Simulation summary

With DFT-HSE06, we obtain for intermetallic TaIr (P4/nmm, #129) a calculated band-gap energy of 0.00 eV.
With DFT-HSE06, we obtain for a random mixed crystal of (SbxY1−x)2S3 (x = 0.9375) (Pnma, #62) a calculated band-gap energy of 1.91 eV.
Calculations on intermetallic Co3Pt (Pmma, #51) with DFT-r2SCAN yield a calculated band-gap energy of 0.00 eV.
With DFT-r2SCAN, we obtain for Ti2RhGe2 (titanium rhodium germanide) (P4/mbm, #127) a calculated band-gap energy of 0.00 eV.
With MS2, we obtain for tantalum disulfide (P42/mnm, #136) a calculated band-gap energy of 0.00 eV.
Calculations on intermetallic InAuCu2Sn8 (I4/mmm, #139) with DFT (LDA) yield a calculated band-gap energy of 0.00 eV.
Calculations on Ag2CdSiSe3S (Cm, #8) with G0W0 with spin-orbit coupling yield a calculated band-gap energy of 1.66 eV.
With DFT-r2SCAN, we obtain for GaSiF5 (Immm) a calculated band-gap energy of 4.21 eV.
Calculations on MgScPdNi (F-43m) with DFT-HSE06 yield a calculated band-gap energy of 0.00 eV.
With DFT-r2SCAN, we obtain for intermetallic TiV4Mo (P21/m, #11) a calculated band-gap energy of 0.00 eV.
With DFT-r2SCAN, we obtain for intermetallic Sc8IrIn2 (Immm, #71) a calculated band-gap energy of 0.00 eV.
Calculations on C9H8ClNO3 (P-1, #2) with DFT-HSE06 yield a calculated band-gap energy of 4.11 eV.
Calculations on La2TiZnSb2O2 (P-4m2, #115) with DFT-r2SCAN yield a calculated band-gap energy of 0.00 eV.
Calculations on Ca2Si (P4/n) with DFT-HSE06 yield a calculated band-gap energy of 0.81 eV. As measured, Ca2Si (Pnma) has a band gap of 0.9 eV (298 K).
With r²SCAN+U, we obtain for MnIn2F8 (manganese indium fluoride) (C2/m, #12) a calculated band-gap energy of 2.14 eV.
Calculations on indium(I) selenide (C2/m, #12) (on the lattice of In2Te) with DFT-PBEsol yield a calculated band-gap energy of 0.00 eV.
With DFT-r2SCAN, we obtain for Sc4BSb2 (I4/mmm) (-1% biaxial strain in the (100) plane) a calculated band-gap energy of 0.00 eV.
Calculations on rhombohedral cobalt hexafluorozirconate with DFT-HSE06 yield a calculated band-gap energy of 5.11 eV.
With DFT-r2SCAN, we obtain for intermetallic Zr12Zn3Al (P4/mmm, #123) a calculated band-gap energy of 0.00 eV.
Calculations on Pb2STe (R-3m, #166) (R3m order with 50% unlike pairs) with DFT-HSE06 yield a calculated band-gap energy of 0.98 eV.
Calculations on Ba4PI2Br (P2/m, #10) with r²SCAN+rVV10 yield a calculated band-gap energy of 0.00 eV.
With r²SCAN0, we obtain for monoclinic hafnium oxide (P21/c, #14) a calculated band-gap energy of 6.87 eV. As measured, it has a band gap of 5.7 eV (monoclinic).
With evGW@r²SCAN, we obtain for Bi2P2Te4IBr3 (Cm) a calculated band-gap energy of 1.08 eV.
Calculations on orthorhombic lanthanum gallate (Pnma, #62) with DFT-HSE06 yield a calculated band-gap energy of 5.42 eV. Experimentally, it has a band gap of 4.4 eV.